DFT results

We ran a Pourbaix diagram (r2SCAN+rVV10, with tabulated energies of ions and oxides) on LaBiOSe2 [P4/nmm] and found that its largest share of its atoms other than O and H that dissolve or leave as gas at pH 7 from −0.7 to 0.7 V is 75 %, its volume of the solids with oxygen that it turns into where it is least stable at pH 7 from −0.7 to 0.7 V, over its own is 0.0 and its largest driving force to decompose in water at pH 7 from −0.7 to 0.7 V is 0.54 eV per atom.
We ran a Pourbaix diagram (r2SCAN+rVV10, with tabulated energies of ions and oxides) on Bi4Te3Se3 [Pmn21] and found that its largest share of its atoms other than O and H that dissolve or leave as gas at pH 7 from −0.7 to 0.7 V is 60 %, its volume of the solids with oxygen that it turns into where it is least stable at pH 7 from −0.7 to 0.7 V, over its own is 0.7 and its largest driving force to decompose in water at pH 7 from −0.7 to 0.7 V is 0.76 eV per atom.